First-principles data

compound  symmetry  case  observed  functional  volume [Å³ per atom]
monoclinic Mn5Ge3  C2/c  -  -  r2SCAN  15.0
C10H8BrN3O2  P-1  -  volume = 10.80 Å³/atom (100 K, diffraction)  r2SCAN+rVV10  10.2
tetragonal Nb5Sn2Ge  I4/mcm  -  -  r2SCAN  18.3
ZnSiO3 ilmenite  -  uniaxial [0001] strain of +2.4%  unstrained ZnSiO3 (C2/c): volume = 11.05 Å³/atom (diffraction)  MACE-MPA-0+D3(BJ) (machine-learned potential)  9.3
orthorhombic HfFe6Ge6  Immm  -  HfFe6Ge6 (P6/mmm): volume = 13.47 Å³/atom (diffraction)  r2SCAN  13.8
La2Pt4InSi3  P-4m2  +2% biaxial strain in the (001) plane  -  PBEsol  19.2
cubic ScPdAgIn  F-43m  -  -  r2SCAN  18.2
orthorhombic V5CoRu6  Cmmm  -  -  r2SCAN  13.3
orthorhombic In4N3Sb  Pmm2  -  -  r2SCAN  19.1
baddeleyite (ZrO2)  -  -  volume = 11.88 Å³/atom (diffraction)  optB88-vdW  11.9
BaAg2SiS2Te2  C2  +0.8% biaxial strain in the (001) plane  -  r2SCAN  28.0
Sn3(SO4)2(SeO4)4  P-3  -  -  r2SCAN+rVV10  13.4
tetragonal KPd2GaSe4  P4/nmm  -  -  HSE06  26.9
tetragonal TaPt7  P4/mmm  -  -  r2SCAN  15.4
orthorhombic BaMo2O6  Cmcm  -  -  r2SCAN  13.9
tetragonal Ca3BN3  P4/mmm  -  volume = 14.78 Å³/atom (diffraction)  r2SCAN0  14.6
monoclinic RbCaZnBr5  C2/c  -  -  r2SCAN+rVV10  33.9
triclinic C12H32Cl2CuN4O8  P-1  -  -  r2SCAN+rVV10  8.5
cubic Cu6SnO8  Fm-3m  -  -  r2SCAN  12.7
NdHfAl2  P63/mmc  -  -  r2SCAN  21.9
monoclinic ordered CdS0.25Se0.75  Pm  +1.6% (001) biaxial strain  -  LDA  26.8
triclinic Cu2WO4  P-1  -  Cu2WO4 (P1): volume = 12.58 Å³/atom (diffraction)  HSE06  13.7
Y4SiTe3  Cmmm  -  -  r2SCAN+rVV10  28.1
triclinic BiAuS2  P1  -  -  r2SCAN+rVV10  26.9
hexagonal Zr4PbC2Se  P-6m2  -  -  PBEsol  17.1
Al5BN6  P31m  +3% uniaxial strain along [0001]  -  PET-OMat-S+D3(BJ) (machine-learned potential)  9.7
orthorhombic ordered Mg0.25Cd0.75Se0.25Te0.25S0.5  Amm2  -  -  BEEF-vdW  29.3
LaCoC2  Amm2  -  -  OFR2  13.4
monoclinic MgPb2SnS4  C2/m  -  -  HSE06  23.9
monoclinic YAlSe3  Cm  -  -  r2SCAN+rVV10  26.1
Zn2GeN2  P1  no spin  -  r2SCAN  12.3
moganite (SiO2)  -  -  volume = 12.67 Å³/atom (298 K, diffraction)  r2SCAN+rVV10  12.2